First-principles data

At the r2SCAN+D3(BJ) level, orthorhombic CrIrTe (Cmcm, orthorhombic) shows a lowest optical phonon frequency at Γ (imaginary shown as negative) of 78.74 cm^-1.
According to DFT (PBEsol), Au2CrO2 (P-3m1) (+0.5% biaxial strain in the (0001) plane) has a lowest optical phonon frequency at Γ (imaginary shown as negative) of 26.07 cm^-1.
At the PET-OMat-S (machine-learned potential) level, tetragonal Zr₅TaAu₂ (P-4m2, tetragonal) shows a lowest optical phonon frequency at Γ (imaginary shown as negative) of 77.30 cm^-1.
At the HSE06 hybrid DFT level, monoclinic Cu₂CdSiS₄ (Pc, monoclinic) (at the lattice parameters of Cu₂ZnSiS₄) shows a lowest optical phonon frequency at Γ (imaginary shown as negative) of 51.03 cm^-1.
At the HSE06 hybrid DFT level, cubic Ti₆PtAl (Pm-3, cubic) shows a lowest optical phonon frequency at Γ (imaginary shown as negative) of 124.6 cm^-1.
According to HSE06 hybrid DFT, tetragonal MgAuZn₂Se₄ (I-42m, tetragonal) (ε_biax = +1.2% in the (001) plane) has a lowest optical phonon frequency at Γ (imaginary shown as negative) of 36.45 cm^-1.
At the HISS level, tetragonal Sr₂CaLaIr (P4/mmm, tetragonal) shows a lowest optical phonon frequency at Γ (imaginary shown as negative) of 46.53 cm^-1.
According to DFT (PBEsol), tetragonal NaAgAl₂S₄ (I-4, tetragonal) (ε_biax = +2% in the (001) plane) has a lowest optical phonon frequency at Γ (imaginary shown as negative) of 57.28 cm^-1.
According to DFT-LDA, γ-H4NBr (P4/nmm) has a lowest optical phonon frequency at Γ (imaginary shown as negative) of 75.49 cm^-1.
At the HSE06 hybrid DFT level, rhombohedral BaRh₂As (R-3m, rhombohedral) shows a lowest optical phonon frequency at Γ (imaginary shown as negative) of 49.51 cm^-1.
At the r2SCAN meta-GGA level, MgZn4SeTe4 (Imm2) (on the lattice of CdZn4SeTe4) shows a lowest optical phonon frequency at Γ (imaginary shown as negative) of 42.55 cm^-1, a one-third of the trace of the high-frequency dielectric tensor of 6.965 and a polarization-averaged long-wavelength refractive index of 2.639.
According to DFT (PBEsol), Na2SeO4 (I-42m) has a lowest optical phonon frequency at Γ (imaginary shown as negative) of 93.90 cm^-1, a one-third of the trace of the high-frequency dielectric tensor of 2.149, a polarization-averaged long-wavelength refractive index of 1.466 and an optical birefringence (extraordinary minus ordinary) of 0.007. In the lab, Na2SeO4 (Fddd) shows a refractive index of 1.506 (powder, at 589 nm, least principal value, grain immersion).
At the DFT (PBEsol) level, hexagonal Au₂Pd₃In (P-6m2, hexagonal) shows a lowest optical phonon frequency at Γ (imaginary shown as negative) of 25.70 cm^-1.
According to PET-OMat-S (machine-learned potential), tetragonal SrAg₂S₂ (I4₁/amd, tetragonal) (uniaxial ε_[110] = +2%, ε⊥ = 0) has a lowest optical phonon frequency at Γ (imaginary shown as negative) of 25.29 cm^-1.
According to HSEsol, a sheet of C3NH5I (on the lattice of C3NH5Br) has a lowest optical phonon frequency at Γ (imaginary shown as negative) of 15.90 cm^-1.
According to r2SCAN meta-GGA, orthorhombic Fe₃NiB₂ (Fmm2, orthorhombic) has a lowest optical phonon frequency at Γ (imaginary shown as negative) of 133.0 cm^-1.
According to r2SCAN meta-GGA, orthorhombic Sc₃SbTe₂ (Immm, orthorhombic) has a lowest optical phonon frequency at Γ (imaginary shown as negative) of 59.59 cm^-1.
According to DFT (PBEsol), tetragonal LaTiPt₂Zn (I-4m2, tetragonal) (ε_biax = +0.75% in the (100) plane) has a lowest optical phonon frequency at Γ (imaginary shown as negative) of 77.84 cm^-1.
According to DFT (PBEsol), BaSr3Co2Pd2N2 (Fmmm) (+1% biaxial strain in the (010) plane, other dimensions held) has a lowest optical phonon frequency at Γ (imaginary shown as negative) of -34.86 cm^-1.
At the r2SCAN meta-GGA level, rhombohedral BeCd₄S₂Se₃ (R3m, rhombohedral) shows a lowest optical phonon frequency at Γ (imaginary shown as negative) of 23.71 cm^-1.
At the DFT (PBEsol) level, Ca4NSbTe (Cmcm) shows a lowest optical phonon frequency at Γ (imaginary shown as negative) of 76.22 cm^-1.
At the r2SCAN meta-GGA level, cubic Zr₃MnO (Pm-3m, cubic) (uniaxial ε_[110] = -3%, ε⊥ = 0) shows a lowest optical phonon frequency at Γ (imaginary shown as negative) of 144.4 cm^-1.
At the r2SCAN+D3(BJ)-ATM level, monoclinic CaMoO₄ (calcium molybdate) (P2/c, monoclinic) shows a lowest optical phonon frequency at Γ (imaginary shown as negative) of 79.47 cm^-1, a one-third of the trace of the high-frequency dielectric tensor of 3.924 and a polarization-averaged long-wavelength refractive index of 1.981. Experiment gives CaMoO4 (powellite, I41/a) a refractive index of 2.
At the r2SCAN meta-GGA level, tetragonal YMoPb (P4/nmm, tetragonal) (at the lattice parameters of YMoGe) shows a lowest optical phonon frequency at Γ (imaginary shown as negative) of 64.25 cm^-1.